Calculated properties

When C5H5N3O4 (P21/c) is calculated with hybrid DFT (HSE06), the calculated direct band gap is 4.02 eV and the calculated energy gap including spin-orbit interaction is 3.97 eV.
When Cr2InNa3S6 (C2/m) is calculated with hybrid DFT (HSE06), the calculated direct band gap is 2.87 eV.
We ran hybrid DFT (HSE06) on FrGdO2 (P63/mmc) and found that its calculated direct band gap is 3.97 eV and its calculated energy gap including spin-orbit interaction is 3.93 eV.
We ran r²SCANh on ZnCu2SiTe2S2 (C2) and found that its calculated direct band gap is 1.77 eV, its calculated energy gap including spin-orbit interaction is 1.68 eV, its mass density is 5.12 g/cm^3 and its formation energy with respect to competing phases is 45 meV per atom.
We ran hybrid DFT (HSE06) on N4H16HgBr6 (P4/mnc) and found that its calculated direct band gap is 3.36 eV, its calculated energy gap including spin-orbit interaction is 3.18 eV and its calculated Eg^dir (with SOC) is 3.33 eV.
When ScCuSrTe3 (Cmcm) is calculated with r²SCAN+rVV10, the calculated direct band gap is 0.73 eV and the calculated energy gap including spin-orbit interaction is 0.27 eV.
When Cu3VSe4 (P-43m) is calculated with hybrid DFT (HSE06), the calculated direct band gap is 2.01 eV.
We ran hybrid DFT (HSE06) on C8H6ClNO3 (P43) and found that its calculated direct band gap is 5.33 eV and its calculated energy gap including spin-orbit interaction is 5.16 eV.
We ran hybrid DFT (HSE06) on Al3Ga2Sb3Te3 (P1) and found that its calculated direct band gap is 1.47 eV.
When C8H12N2O3 (P21) is calculated with r²SCAN+rVV10, the calculated direct band gap is 5.66 eV.
We ran hybrid DFT (HSE06) on CeOI2 (R3m) and found that its calculated direct band gap is 0.93 eV, its calculated energy gap including spin-orbit interaction is 0.51 eV and its calculated Eg^dir (with SOC) is 0.56 eV.
When Bi3Sr8AsTe2 (C2) is calculated with hybrid DFT (HSE06), the calculated direct band gap is 1.63 eV and the calculated energy gap including spin-orbit interaction is 1.21 eV.
When fresnoite-type barium titanium germanate (P4bm) is calculated with GW (G0W0@r²SCAN), the calculated direct band gap is 6.39 eV, the Z_VBM is 0.77, the renormalisation factor Z at the conduction-band minimum is 0.85, the calculated energy gap including spin-orbit interaction is 6.29 eV and the calculated Eg^dir (with SOC) is 6.39 eV.
When MgLi2GeTe4 (I-4) is calculated with hybrid DFT (HSE06), the calculated direct band gap is 2.14 eV.
We ran hybrid DFT (HSE06) on NpIn2TlCl6 (C2/m) and found that its calculated direct band gap is 2.91 eV.
In the lab, AgGaTe2 (I-42d) shows a band gap of 1.32 eV and a density of 6.05 g/cm³ (chalcopyrite, X-ray). When chalcopyrite silver gallium telluride is calculated with hybrid DFT (HSE06), the calculated direct band gap is 1.19 eV, the mass density is 5.82 g/cm^3 and the formation energy with respect to competing phases is -61 meV per atom.
We ran hybrid DFT (HSE06) on C12H8Cl2N2Pb (C2/c) and found that its calculated direct band gap is 3.21 eV, its calculated energy gap including spin-orbit interaction is 3.17 eV and its calculated Eg^dir (with SOC) is 3.17 eV.
When RhPS (P213) is calculated with hybrid DFT (HSE06), the calculated direct band gap is 2.49 eV and the calculated energy gap including spin-orbit interaction is 2.23 eV.
When AuMnCs2Br6 (I4/mmm) is calculated with hybrid DFT (HSE06), the calculated direct band gap is 1.02 eV and the calculated energy gap including spin-orbit interaction is 0.90 eV.
When Rb2GeBr6 (Fm-3m) is calculated with hybrid DFT (HSE06), the calculated direct band gap is 1.60 eV and the calculated energy gap including spin-orbit interaction is 1.53 eV.
We ran hybrid DFT (HSE06) on K3MoO4 (Pmn21) and found that its calculated direct band gap is 1.85 eV.
We ran hybrid DFT (HSE06) on NiBaS2 (P4/nmm) and found that its calculated direct band gap is 0.80 eV.
We ran hybrid DFT (HSE06) on SmTlP2Se6 (P21) (remark: 4f levels left out) and found that its calculated direct band gap is 2.35 eV, its calculated energy gap including spin-orbit interaction is 2.06 eV and its calculated Eg^dir (with SOC) is 2.33 eV.
We ran HSEsol on NiZnCu2O4 (P4122) and found that its calculated direct band gap is 3.41 eV, its mass density is 6.96 g/cm^3 and its formation energy with respect to competing phases is 53 meV per atom.
We ran hybrid DFT (HSE06) on Tl3CsCl4 (Cmmm) and found that its calculated direct band gap is 3.65 eV, its calculated energy gap including spin-orbit interaction is 3.33 eV and its calculated Eg^dir (with SOC) is 3.33 eV.
We ran r²SCAN+rVV10 on PbCsI2Cl (P4/mmm) and found that its calculated direct band gap is 1.64 eV and its calculated energy gap including spin-orbit interaction is 0.51 eV.
When ScAuBa2O4 (P4/mmm) is calculated with hybrid DFT (HSE06), the calculated direct band gap is 3.10 eV and the calculated energy gap including spin-orbit interaction is 2.90 eV.
We ran hybrid DFT (HSE06) on Ca2PdO3 (Immm) and found that its calculated direct band gap is 2.35 eV.
We ran r²SCAN+rVV10 on K4Ba2SnP4 (Cc) and found that its calculated direct band gap is 1.04 eV and its calculated energy gap including spin-orbit interaction is 1.02 eV.
When LuLi3O3 (R-3) is calculated with hybrid DFT (HSE06), the calculated direct band gap is 6.30 eV.
We ran hybrid DFT (HSE06) on EuRb3F6 (R-3m) and found that its calculated direct band gap is 5.31 eV.
When Y2RbCsSe4 (P-6m2) is calculated with r²SCAN+rVV10, the calculated direct band gap is 2.99 eV.